Computed values

- cubic AsPPt (No. 198): DFT (r2SCAN) dE_g/dP 30.8 meV/GPa, calculated V(dE_g/dV) -5.26 eV, calculated direct-gap volume deformation potential a_V -3.37 eV, bulk modulus under hydrostatic loading 171 GPa
- cubic BaMgNbO6Sr (No. 216): DFT (r2SCAN) average oxygen spin moment with its induced spin polarisation included 0.17 μB
- monoclinic BTO (BaTiO3) (No. 11): DFT (r2SCAN) Ba 5p PDOS per atom integrated over occupied states 5.9, DOS-weighted average of E − E_VBM over occupied Ba 5p states -10.27 eV, Ti 3d PDOS per atom integrated over occupied states 2.1, DOS-weighted average of E − E_VBM over occupied Ti 3d states -2.29 eV, O 2p PDOS per atom integrated over occupied states 5.1, DOS-weighted average of E − E_VBM over occupied O 2p states -1.56 eV
- cubic CoHfInRh (No. 216): DFT (r2SCAN) Hf-5d N(E_F) per eV per Hf atom 0.38, Co-3d N(E_F) per eV per Co atom 0.22, Rh-4d N(E_F) per eV per Rh atom 0.27, In-5s N(E_F) per eV per In atom 0.016, In-5p N(E_F) per eV per In atom 0.19
- monoclinic Ba3Cu2Pd2 (No. 12): DFT (r2SCAN) compression modulus 34 GPa
- orthorhombic FeGe3Mn2 (No. 65): DFT (r2SCAN) unscreened Drude plasma frequency ħω_p 4.31 eV, smallest principal Drude plasma energy ħω_p 2.48 eV, energy of the lowest-lying plasmon 18.52 eV, fraction of incident sunlight absorbed by an opaque specimen 46 %, T_vis of a 10 nm film 23 %, energy width ΔE of the hyperbolic window 0.00 eV
- triclinic K2CaCr2O8·2H2O (No. 2): DFT (r2SCAN) hole mass 7° off the bc-plane normal 5.9 m_0, effective mass of holes in a direction inclined at 14° to [011] 11 m_0, effective mass of holes in a direction inclined at 8° to [01−1] 22 m_0
- monoclinic La3Ni4Zn7 (No. 12): DFT (r2SCAN) imaginary dielectric function ε_2 (interband only) at 3 eV 12, imaginary dielectric function ε_2 (interband only) at 5 eV 5.9
- monoclinic gold monosulfide (AuS) (No. 14): BEEF-vdW cell volume per atom 22 Å3/atom
- rhombohedral Hf2Ni3Sn2 (No. 160): DFT (r2SCAN) Hf 5d PDOS per atom integrated over occupied states 3.2, barycentre of the filled part of the Hf 5d band referenced to the Fermi energy -2.89 eV, Ni 3d PDOS per atom integrated over occupied states 8.9, barycentre of the filled part of the Ni 3d band referenced to the Fermi energy -2.27 eV, Sn 5s PDOS per atom integrated over occupied states 1.3, barycentre of the filled part of the Sn 5s band referenced to the Fermi energy -8.64 eV
- monoclinic BS4SbSn (No. 4): r2SCAN+rVV10 and r2SCAN frequency of the strongest Raman-active phonon 157 1/cm, area percentage of the strongest Raman peak 18, absolute Raman efficiency of the dominant peak 4100 ×10⁻⁹ per cm per sr, Raman efficiency summed over all modes 23000 ×10⁻⁹ per cm per sr, average high-frequency dielectric constant ε_∞ 7.19
- Y2ScAg (P4mm): PET-OMat-S (machine-learned potential) C44 33.74 GPa, ν_VRH 0.314, polycrystalline longitudinal sound velocity 3.756 km/s, shear sound speed (polycrystalline) 1.957 km/s, θ_D from the mean sound velocity 218.7 K
- NiAs-type titanium monosulfide, (10-11) surface plane, S termination above Ti: DFT (r2SCAN) work function Φ 4.3 eV
- trigonal potassium aluminum molybdate (KAlMo2O8) (No. 164), free carriers (electrons): r2SCAN with spin–orbit coupling (remark: The electrons are so heavy that they may hop rather than move in bands, which the calculation assumes) peak relaxation-time-normalized power factor at 300 K 19 ×10¹⁰ W/(m K² s), peak relaxation-time-normalized power factor at 600 K 20 ×10¹⁰ W/(m K² s), peak relaxation-time-normalized power factor at 900 K 18 ×10¹⁰ W/(m K² s)
- BaZn2P2 (I4/mmm), (103) surface, ending in Zn over P, from the bulk band edges: DFT (r2SCAN) surface EA 3.6 eV
- monoclinic AlBa2LiS4 (No. 11): r2SCAN+rVV10 DOS effective mass m_d* of the conduction band 0.53 m_0, conduction band effective density of states N_c at 300 K 9.7e+18 cm⁻³, CB1–CB2 separation 1.08 eV, hole effective mass 0.96 m_0, density of states effective mass of holes 1.8 m_0, N_v at 300 K 6.3e+19 cm⁻³
- trigonal Ge6Hf5Mo5 (No. 150), neutral Mo-on-Hf antisite defect (Mo_Hf) (8-fold site), 32 atoms per supercell: DFT-PBEsol average DOS within approximately ±0.4 eV of the Fermi level 0.690 states/eV per atom
- monoclinic yttrium carbodiimide (Y2(CN2)3) (No. 12), native Y interstitial (Y_i), at the chemical potentials of the host's decomposition phases: r2SCAN with HSE06 band edges formation energy at the VBM for charge state +3 -1.61 eV, formation energy at the VBM for charge state +2 0.06 eV, formation energy at the VBM for charge state +1 2.88 eV
- SrZn(SeO3)2 (P21/c): DFT (r2SCAN) cell volume per atom 16 Å3/atom; vs experiment: volume 15.53 Å³/atom (293 K, diffraction)
- tetragonal AsSc5Sn2 (No. 140): DFT (r2SCAN) magnetic moment 0.3 μB per atom
- Al27As26N (P1): hybrid DFT (HSE06) magnetic moment 0.0 μB per atom
- orthorhombic H2KP (No. 44): hybrid DFT (HSE06) cell volume per atom 21 Å3/atom
- orthorhombic BaIn2 (No. 74), (110) surface plane, In termination above Ba: DFT (r2SCAN) surface energy per unit area 0.8 J m⁻²
- Ba2SnSbO6 (Fm-3m): DFT (r2SCAN) density of states at the Fermi level with spin-orbit coupling 0.08 per eV per atom
- monoclinic AlGaSe3 (No. 9): r2SCAN+rVV10 and r2SCAN C11 75.6 GPa, C12 22.7 GPa, C13 16.3 GPa, C22 66.0 GPa, C23 15.0 GPa, C33 98.2 GPa
- monoclinic O12V5 (No. 5): r2SCAN+U magnetic moment 0.1 μB per atom
- hexagonal AuIr2Mg3Y3 (No. 189), (10-10) surface plane, 19.1 Å thick film: optB88-vdW (remark: doubtful: it includes the strain energy of another functional's geometry) surface energy per unit area 1.3 J m⁻²
- orthorhombic Hf2MgPt3 (No. 74): DFT (r2SCAN) Hf 5d PDOS per atom integrated over occupied states 3.0, barycentre of the filled part of the Hf 5d band referenced to the Fermi energy -3.63 eV, Pt 5d PDOS per atom integrated over occupied states 9.0, barycentre of the filled part of the Pt 5d band referenced to the Fermi energy -4.01 eV
- monoclinic Ga2InSrZn (No. 5): hybrid DFT (HSE06) calculated bandgap energy 0.0 eV
- tetragonal Au4Pd4Ti (No. 139): DFT (r2SCAN) cell volume per atom 16 Å3/atom
- monoclinic N9Ti8 (No. 12): DFT (r2SCAN) magnetic moment 0.0 μB per atom
- tetragonal PPdRh (No. 129), at the lattice parameters of RhPdAs: hybrid DFT (HSE06) compression modulus 100 GPa